Y$_{6}$ScInN$_{8}$ (P2/m), under uniaxial strain of +0.8% in the [100] direction; r2SCAN meta-GGA; hole mass (harmonic mean over directions) 0.489 m_e; energy relative to the unstrained cell 0.723 meV/atom; uniaxial stress, positive in tension 2.249 GPa
Ti$_{3}$GaB (Pm-3m); PET-OMat-S (machine-learned potential); lowest optical phonon at the zone centre (negative if imaginary) 148.6 cm⁻¹
potassium thioantimonate (I-43m); r2SCAN meta-GGA; volume 29.1 Å³/atom; vs experimental value: K3SbS4 (Cmc21): volume = 29.12 Å³/atom (diffraction)
MgNiCoO4 (Imma); HSE06 hybrid DFT; sizes of the largest moments within atomic spheres (Ni) 0.89 μB